Measurements on SiC (F-43m) find an electronic permittivity of 6.48 (zincblende) and a refractive index of 2.6 (zincblende). Measurements on SiC (6-layer polytype, P63mc) find a size of the birefringence of 0.043 (at 589 nm, Thibault's sodium-light value). Within r2SCAN meta-GGA, 3C-SiC (space group No. 216) is found to have a mean electronic dielectric constant ε∞ of 6.521, an orientationally averaged refractive index in the long-wavelength limit of 2.554 and a linear birefringence (e-ray index minus o-ray index) of 0.000.